* (11$\bar{1}$) RuSbAs surface (P2$_1$/c): r2SCAN+rVV10 surface energy 1.63 J/m2
* Ca2Rh4ZnGa3 (P-4m2), (101) surface, ending in 1.5 Ca (out of 2 Ca) over RhGa: r2SCAN work function 2.96 eV
* L12 CrPt3 (Pm-3m), Hf substituting for Pt, 1 in 24: MS1 (remark: doubtful) net spin moment of the cell 23.98 μB
* KBiTe$_2$ (C2/c): r2SCAN magnetic moment 0.00 μB/atom
* ZrSi2 on Si(001): r2SCAN with HSE06 band edges (remark: this method failed its lab check) electron barrier 0.33 eV, hole barrier 0.79 eV [experiment: ZrSi2 on Si: Schottky barrier for electrons = 0.55 eV (n-type Si), Schottky barrier for holes = 0.55 eV (p-type Si)]
* LaZr4Zn5 (P4/mmm): r2SCAN site moments (La) 0.08 μB
* Ba$_6$AgAu (R$\bar{3}$): r2SCAN bulk modulus 12 GPa
* Mg$_3$Pd$_2$Cu (Cmmm): r2SCAN colour CIELAB (L*) 85, colour CIELAB (a*) 6, colour CIELAB (b*) 7, colour CIELAB (C*) 9
* AgCuGa$_2$Te$_2$Se$_2$ (C2), missing Te atom: r2SCAN+rVV10 with HSE06 band edges unpaired electrons (charge +2) 0.00, unpaired electrons (charge 0) 0.00, unpaired electrons (charge -1) 1, unpaired electrons (charge -2) 0.00
* Sr$_3$LaTe$_4$ (Cmmm): r2SCAN+rVV10 reflectance (450 nm) 22 %, reflectance (550 nm) 16 %, reflectance (633 nm) 13 %, reflectance (650 nm) 12 %
* RbZn$_2$(SeO$_3$)$_2$(OH) (P$\bar{1}$): r2SCAN elastic constant (C44) 12.0 GPa, elastic constant (C55) 19.8 GPa, elastic constant (C66) 10.8 GPa, elastic constant (C14) 4.1 GPa, elastic constant (C15) -1.1 GPa, elastic constant (C16) 2.5 GPa
* AgAlO$_2$ (P6$_3$/mmc): r2SCANh calculated band gap 2.71 eV [experiment: AgAlO2 (Pna21): band gap = 2.95 eV (powder)]
* Y$_4$OS$_3$ (Cmmm): r2SCAN resistivity at 300 K 74.9 μΩ cm
* cubic ZnSe(110) on a rhombohedral RbHoO$_2$(10$\bar{1}$1) substrate: r2SCAN+rVV10 work of separation 0.764 J/m², shortest distance across 1.87 Å, interface dipole 2.85 eV
* MgZrPt2Bi2 (I-42d), at 600 K: r2SCAN (remark: metallic, and in good metals electrons carry most of the heat; the lattice part leaves out scattering by electrons, so may be too high) lattice thermal conductivity 2.3 W/(m K), isotopically pure lattice thermal conductivity 2.3 W/(m K), lattice thermal conductivity in 100 nm grains 1.6 W/(m K), lattice thermal diffusivity 1.3 mm²/s, isochoric heat capacity 1.80 MJ/(m³ K), heat capacity weighted anharmonic linewidth percent of frequency 2.1
* ordered TiIn$_{0.2}$Ga$_{0.8}$ (P4/mmm): r2SCAN electrons per atom (filled shells, Ti 3d) 3.0, band centre from the Fermi level (filled shells, Ti 3d) -1.44 eV, electrons per atom (filled shells, In 5s) 1.0, band centre from the Fermi level (filled shells, In 5s) -6.48 eV, electrons per atom (filled shells, In 5p) 2.4, band centre from the Fermi level (filled shells, In 5p) -3.35 eV
* Mg$_8$Ti$_3$TaCO$_7$N$_4$ (P3m1): r2SCAN width of the hyperbolic range of photon energy 0.39 eV, chroma C* 8, lightness L* 39, redness a* -1, share of sunlight that a flat surface absorbs 60 %, transmittance of daylight through a film 200 nm thick 6 %
* (10$\bar{1}$0) Sc$_4$Zn$_3$Si surface (R$\bar{3}$m), slab thickness = 5.4 Å: PBEsol surface energy 1.56 J/m2
* LiCoRhF$_6$ (P4$_2$nm): r2SCAN+U hole mass (along c) 40 m_e
* SrZn$_2$O$_3$ (Immm): r2SCAN nearest neighbours (Zn–O) 1.96 Å, nearest neighbours (Sr–O) 2.66 Å
* Rh$_5$Pd (P4/mmm): HSE12s density of states within about 0.2 eV of the Fermi level 0.952 states/eV per atom
* V$_2$Mn$_2$FeAl (Cmcm): PBEsol+DMFT largest lasting moment of a d shell in the paramagnet 0.895 μB, largest instantaneous moment of a d shell 2.104 μB, mass enhancement of the quasiparticles 1.978
* (10$\bar{1}$1) Ti$_3$Ru$_4$Si surface (R$\bar{3}$m): r2SCAN work function 4.08 eV
* W$_{0.25}$Nb$_{0.75}$S$_2$ (R3m), random mixed crystal: r2SCAN+rVV10 (remark: The cell didn't keep the structure that is given, since the atoms of one kind of site moved 0.49 Å together, its atoms lie 0.40 Å (rms) from their sites and it was strained by 18%, so its values are those of a distorted form) mixing energy 7.6 meV/atom, interaction parameter 0.122 eV per shared site, density 5.18 g/cm³, volume above Vegard's law 4.1 %